First-principles data

When tetragonal FePt₃ (No. 139) is calculated with DFT-r2SCAN, the formation enthalpy is -0.25 eV per atom. In experiments on FePt3 (Pm-3m), the formation enthalpy is -0.214 eV per atom.
We ran DFT-r2SCAN on orthorhombic TaVW₁₄ (No. 65) and found that its formation enthalpy is -0.05 eV per atom.
We ran DFT-r2SCAN on hexagonal V₆Ga₂P (No. 189) and found that its compression modulus is 112 GPa.
When monoclinic Sr₂Cu₂Al (No. 15) is calculated with DFT-r2SCAN, the interband contribution to ε2 at 0.5 eV is 76, the interband contribution to ε2 at 0.75 eV is 50, the interband contribution to ε2 at 1 eV is 30, the interband contribution to ε2 at 1.25 eV is 24, the interband contribution to ε2 at 1.5 eV is 19 and the interband contribution to ε2 at 2 eV is 13.
When Co4NiAg3 (R-3m) is calculated with TM (remark: doubtful: it includes the strain energy of another functional's geometry), the formation enthalpy is 0.40 eV per atom.
When CsOH·2H2O (Pca21) is calculated with DFT-r2SCAN, the elastic stiffness constant C44 is 5.0 GPa, the elastic stiffness constant C55 is 9.3 GPa and the elastic stiffness constant C66 is 10.5 GPa.
When AlB2N3 (P3m1) (at 1.5 GPa) is calculated with DFT-PBEsol, the theoretical Eg is 2.82 eV.
We ran DFT-r2SCAN on hexagonal SrPt₂Cu₃ (No. 191) and found that its unscreened free-electron (Drude) plasma energy is 5.18 eV, its lowest bare plasma energy over all polarisations is 4.78 eV, its energy of the lowest-lying plasmon is 7.17 eV, its plasmonic quality factor −ε1/ε2 at 633 nm is 0.36, its opaque-surface solar absorptance α_sol is 40 % and its visible light transmittance of a 10 nm film is 33 %.
We ran DFT-PBEsol on La3NiO (Pm-3m) and found that its formation enthalpy is -1.02 eV per atom.
When amorphous Mg35Si30B27Al8 oxynitride with 20% N is calculated with r2SCAN+rVV10 (remark: a learned potential made the glass), the harmonic specific heat at 500 K is 1.08 J/(g K) and the harmonic specific heat at 600 K is 1.14 J/(g K).
When monoclinic La₄GeAsSe₂(001) (No. 10) (a half-occupied layer of La termination above GeSe, 2 La and AsSe and, on the other side, a half-occupied layer of La termination above AsSe, 2 La and GeSe) is calculated with r2SCAN+rVV10, the mean specific surface energy is 1.43 J/m^2 and the directionally averaged mean tensile surface stress f is -0.1 N/m.
We ran r2SCAN+rVV10 on cubic ThN(100) on a tetragonal Ba₃TiS₅(001) substrate (remark: this method failed a lab check: work of separation) and found that its work of separation is 0.781 J/m^2.
We ran DFT-r2SCAN on orthorhombic Sr₄Pd₃Si (No. 25) and found that its formation enthalpy is -0.59 eV per atom.
We ran r2SCAN+U+rVV10 on monoclinic CrIrBr₆ (No. 5) and found that its in-plane me* is 5.3 mₑ, its electron effective mass for density of states calculations is 3.8 mₑ, its conduction-band effective DOS at 300 K is 1.9e+20 cm^-3, its energy separation to the next conduction band of the same spin is 0.06 eV, its energy separation to the opposite-spin conduction band minimum is 0.77 eV and its effective mass (holes) is 2.4 mₑ.
We ran strained cells' stresses (r2SCAN+rVV10) on rhombohedral KGeSb (No. 166) and found that its longitudinal elastic stiffness given to AMSET is 59 GPa.
We ran DFT-HSE06 on a random solid solution of Hf₀.₅Zr₀.₅O₂ (No. 61) and found that its energy of the lowest conduction band near the k-point (0.37, 0, 0) above the valence-band top is 5.61 eV.